Calculated properties

Calculations on triclinic C10H8Cl2F2N2Pt (P-1, No. 2) with r2SCAN+D3(BJ)-ATM+SOC yield a V/N of 11.7 A^3/atom. Experimentally, it has a volume of 11.95 Å³/atom (150 K, diffraction).
With HSE06, we obtain for tetragonal MgZnHg2Te4 (I-42m, No. 121) (+2% (001) biaxial strain) a V/N of 33.7 A^3/atom.
Calculations on orthorhombic In2GaNAs2 (Imm2, No. 44) with PET-OMAD-S (machine-learned potential) yield a V/N of 21.4 A^3/atom.
Calculations on Mg4CuZn (I422) with PBEsol yield a V/N of 18.4 A^3/atom.
Calculations on HoCo3B2 (P6/mmm) with r2SCAN yield a V/N of 10.6 A^3/atom. As measured, HoCo3B2 (P6/mmm) has a volume of 10.99 Å³/atom (diffraction).
With r2SCAN+rVV10, we obtain for tetragonal Ba2RuAuN (P4/mmm, No. 123) a V/N of 24.6 A^3/atom.
With r2SCAN, we obtain for rhombohedral Rb2MgNp3O12 (R-3m, No. 166) a V/N of 17.3 A^3/atom.
With PBEsol, we obtain for trigonal HgZn5S5Se (P3m1, No. 156) (-2.4% [0001] uniaxial strain) a V/N of 20.5 A^3/atom.
With r2SCAN, we obtain for orthorhombic Y2Pt4Ga3 (Cmce, No. 64) a V/N of 17.8 A^3/atom.
With rev-vdW-DF2, we obtain for monoclinic TiPtTe4 (P2/m, No. 10) (under 0.5 GPa pressure) a V/N of 26.3 A^3/atom.
Calculations on rhombohedral Pt3Au (R-3m, No. 166) with r2SCAN yield a V/N of 15.8 A^3/atom.
Calculations on K2Cd2STeSe (Cm) (+0.75% biaxial strain in the (001) plane) with r2SCAN yield a V/N of 32.0 A^3/atom.